Simulation summary

crystal & space group & case & theory & remark & result & experimental value \\
\hline
TiMoCu2 & P-6m2 & - & EAM (force field) & doubtful: it relaxed to a cell whose proportions differ from the given one's by over 8% & lowest optical-branch frequency at the BZ center (negative for an imaginary mode) 70.22 cm^-1 & - \\
AlB2-type YB2 & P6/mmm & -0.75% biaxial strain in the (10-10) plane & DFT (PBEsol) & - & lowest optical-branch frequency at the BZ center (negative for an imaginary mode) 363.8 cm^-1; electron-phonon interaction constant lambda 0.376; electronic mean free path at T = 300 K 10.33 nm & - \\
CaSn$_2$Sb$_2$ & P$\bar{3}$m1, #164 & - & PET-OMAD-S (machine-learned potential) & - & lowest optical-branch frequency at the BZ center (negative for an imaginary mode) 50.26 cm^-1 & - \\
calcite lutetium borate & - & - & DFT (PBEsol) & - & lowest optical-branch frequency at the BZ center (negative for an imaginary mode) 97.51 cm^-1; average lattice thermal conductivity at 300 K 7.819 W m⁻¹ K⁻¹; lattice thermal conductivity perpendicular to the c axis at 300 K 7.690 W m⁻¹ K⁻¹; lattice thermal conductivity parallel to c (300 K) 8.076 W m⁻¹ K⁻¹; average κ$_L$ at 300 K (isotopically pure) 7.929 W m⁻¹ K⁻¹ & - \\
rutile ruthenium dioxide & - & - & DFT (PBE) & - & lowest optical-branch frequency at the BZ center (negative for an imaginary mode) 182.1 cm^-1 & - \\
NbRhCoAl & P4mm, #99 & - & MACE-MPA-0 (machine-learned potential) & - & lowest optical-branch frequency at the BZ center (negative for an imaginary mode) 113.7 cm^-1 & - \\
Hf$_2$ZrTiN$_4$ & I4/mmm, #139 & - & PET-OMat-S (machine-learned potential) & - & lowest optical-branch frequency at the BZ center (negative for an imaginary mode) 109.9 cm^-1 & - \\
L11 PtCu & R$\bar{3}$m, #166 & +3% [0001] uniaxial strain & SevenNet-0 (machine-learned potential) & - & lowest optical-branch frequency at the BZ center (negative for an imaginary mode) 85.96 cm^-1 & - \\
IrPtNiAl3 & P4mm & - & SevenNet-l3i5 (machine-learned potential) & - & lowest optical-branch frequency at the BZ center (negative for an imaginary mode) 38.60 cm^-1 & - \\
titanium dibromide & Fm$\bar{3}$m, #225 & - & MACE-MPA-0 (machine-learned potential) & - & lowest optical-branch frequency at the BZ center (negative for an imaginary mode) 65.90 cm^-1 & - \\
HfMoSi & P3m1, #156 & - & DFT (PBEsol) & - & lowest optical-branch frequency at the BZ center (negative for an imaginary mode) 127.0 cm^-1; ρ$_{ab}$ (phonon-limited, 300 K) 36.05 μΩ cm; 300 K lattice-scattering resistivity along c 67.36 μΩ cm; electron-phonon interaction constant lambda 0.715; electronic mean free path at T = 300 K 3.968 nm & - \\
rhombohedral germanium telluride & - & - & PET-OMAD-S (machine-learned potential) & - & lowest optical-branch frequency at the BZ center (negative for an imaginary mode) 74.02 cm^-1 & - \\
CdPbSe$_2$ & P$\bar{4}$m2, #115 & - & DFT (LDA) & - & lowest optical-branch frequency at the BZ center (negative for an imaginary mode) 25.32 cm^-1 & - \\
LuPdSb & F$\bar{4}$3m, #216 & lattice parameters set to LuNiSb values & PET-OMat-S (machine-learned potential) & - & lowest optical-branch frequency at the BZ center (negative for an imaginary mode) 168.1 cm^-1 & - \\
CsCl-type ruthenium aluminide & - & +0.8% biaxial strain parallel to (001) & DFT (PBEsol) & - & lowest optical-branch frequency at the BZ center (negative for an imaginary mode) 313.8 cm^-1; ρ$_{ab}$ (phonon-limited, 300 K) 6.986 μΩ cm; 300 K lattice-scattering resistivity along c 6.931 μΩ cm; electron-phonon interaction constant lambda 0.375; electronic mean free path at T = 300 K 8.562 nm & unstrained RuAl (Pm-3m): resistivity 14.3 μΩ cm (polycrystal, 300 K, van der Pauw) \\
ordered Ta$_{0.5}$Nb$_{0.5}$P & P$\bar{6}$m2, #187 & pressurized to 16 GPa & PET-OMAD-S (machine-learned potential) & - & lowest optical-branch frequency at the BZ center (negative for an imaginary mode) 194.6 cm^-1 & - \\
AgSn & P$\bar{3}$m1, #164 & lattice parameters set to AgAl values & PET-OMAD-S (machine-learned potential) & - & lowest optical-branch frequency at the BZ center (negative for an imaginary mode) 51.29 cm^-1 & - \\
ordered Sc$_{0.5}$In$_{0.5}$N & P4/mmm, #123 & biaxially strained by -3% in the (001) plane, cell otherwise fixed & DFT (PBEsol) & - & lowest optical-branch frequency at the BZ center (negative for an imaginary mode) 161.0 cm^-1 & - \\
ordered CdS$_{0.5}$Te$_{0.5}$ & R$\bar{3}$m, #166 & - & DFT (PBEsol) & - & lowest optical-branch frequency at the BZ center (negative for an imaginary mode) 61.26 cm^-1 & - \\
TiWAl6 & P4/mmm & - & SevenNet-l3i5 (machine-learned potential) & - & lowest optical-branch frequency at the BZ center (negative for an imaginary mode) 104.3 cm^-1 & - \\
cubic lithium sulfide & - & -3% [111] uniaxial strain & DFT (PBEsol) & - & lowest optical-branch frequency at the BZ center (negative for an imaginary mode) 336.8 cm^-1; average lattice thermal conductivity at 300 K 14.03 W m⁻¹ K⁻¹; lattice thermal conductivity perpendicular to the c axis at 300 K 13.64 W m⁻¹ K⁻¹; lattice thermal conductivity parallel to c (300 K) 14.79 W m⁻¹ K⁻¹; average κ$_L$ at 300 K (isotopically pure) 14.61 W m⁻¹ K⁻¹ & - \\
hcp rhenium & - & pressurized to 6 GPa & EAM (force field) & - & lowest optical-branch frequency at the BZ center (negative for an imaginary mode) 126.7 cm^-1 & - \\
fluorite-type strontium chloride & Fm$\bar{3}$m, #225 & - & DFT (PBEsol) & - & lowest optical-branch frequency at the BZ center (negative for an imaginary mode) 142.1 cm^-1; average lattice thermal conductivity at 300 K 2.825 W m⁻¹ K⁻¹; average κ$_L$ at 300 K (isotopically pure) 2.847 W m⁻¹ K⁻¹ & thermal conductivity 2.3 W/(m K) (300 K) \\
TiTaVAl$_5$ & P4/mmm, #123 & - & DFT (PBEsol) & - & lowest optical-branch frequency at the BZ center (negative for an imaginary mode) 143.4 cm^-1 & - \\
CaCl2-type calcium bromide & - & - & PET-OMAD-S (machine-learned potential) & - & lowest optical-branch frequency at the BZ center (negative for an imaginary mode) 35.33 cm^-1 & - \\
rutile tin dioxide & P4$_2$/mnm, #136 & relaxed from the rutile structure & DFT (PBEsol) & - & lowest optical-branch frequency at the BZ center (negative for an imaginary mode) 103.2 cm^-1; average lattice thermal conductivity at 300 K 38.21 W m⁻¹ K⁻¹; lattice thermal conductivity perpendicular to the c axis at 300 K 31.95 W m⁻¹ K⁻¹; lattice thermal conductivity parallel to c (300 K) 50.73 W m⁻¹ K⁻¹; average κ$_L$ at 300 K (isotopically pure) 40.29 W m⁻¹ K⁻¹ & thermal conductivity 30.4 W/(m K) (328 K), thermal conductivity 55 W/(m K) (rutile, in the basal plane), thermal conductivity 51.4 W/(m K) (tetragonal, single crystal, along c, 298 K, laser flash) \\
AlCu & Pmmn, #59 & - & DFT (PBE) & - & lowest optical-branch frequency at the BZ center (negative for an imaginary mode) 115.3 cm^-1 & - \\
iridium diselenide & P4$_2$/mnm, #136 & - & DFT (PBEsol) & - & lowest optical-branch frequency at the BZ center (negative for an imaginary mode) -98.38 cm^-1 & - \\
AgCuAl & F$\bar{4}$3m, #216 & - & EAM (force field) & - & lowest optical-branch frequency at the BZ center (negative for an imaginary mode) 171.4 cm^-1 & - \\
GaAlNAs & P3m1, #156 & - & SevenNet-0 (machine-learned potential) & - & lowest optical-branch frequency at the BZ center (negative for an imaginary mode) 89.39 cm^-1 & - \\
TiWHfC & P$\bar{6}$m2, #187 & - & PET-OMAD-S (machine-learned potential) & - & lowest optical-branch frequency at the BZ center (negative for an imaginary mode) 22.09 cm^-1 & - \\
ordered Cd$_{0.5}$Zn$_{0.5}$O & P3m1, #156 & -2.25% biaxial strain parallel to (0001) & DFT (LDA) & - & lowest optical-branch frequency at the BZ center (negative for an imaginary mode) 57.31 cm^-1 & - \\